DFT results

PBEsol predicts that Mo$_5$W$_3$N$_8$ (P-6m2) (at 5 GPa) has a density of states within about 0.4 eV of the Fermi energy of 0.377 states/eV per atom.
r²SCAN gives CoWP (P4/nmm) a highest magnetic moment on any atom of 0.54 μ_B, a net magnetization of 0.00 T, an absolute spin polarisation at the Fermi level of 0.0 % and an energy advantage of parallel spin alignment over the best alternative arrangement of -5 meV per magnetic atom.
PET-OMAD, quasi-harmonic to first order (on a structure that the potential relaxed and DFT didn't) gives Hg$_2$Pd$_3$S$_2$ (R-3m) a MLIP-predicted CLTE at T = 300 K, averaged over the three axes of 15.2 ppm/°C, a MLIP-predicted coefficient of thermal expansion α$_a$ at 300 K of 12.3 ppm/°C, a linear thermal expansion coefficient along the b axis at 300 K from a machine-learned potential of 12.3 ppm/°C and a thermal expansion coefficient along the c axis at 300 K from a machine-learned potential of 20.9 ppm/°C.
r²SCAN predicts that FeCo2 (I4/mmm) has a ρ of 8.55 g cm⁻³, an energy relative to competing phases of 7 meV/atom, an E$_{coh}$ of 4.85 eV per atom and a N(E$_F$) of 0.62 per eV per atom.
r²SCAN predicts that LaSiI (P-3m1) has a theoretical bandgap energy of 0.00 eV.
r²SCAN predicts that hexagonal close-packed titanium (-0.8% biaxial strain in the (0001) plane) has a mean atomic volume of 17.1 Å³/atom. Measurements on unstrained Ti (P63/mmc) find a volume of 17.64 Å³/atom (diffraction).
PET-MAD-S 1.6+D3(BJ) (machine-learned potential) predicts that a sheet of WTeSe (C2/m) (1 layer) has a cleavage energy E$_{cl}$ of 0.43 J m⁻².
HSE06 gives Nowotny–Juza CdLiAs a theoretical bandgap energy of 0.74 eV.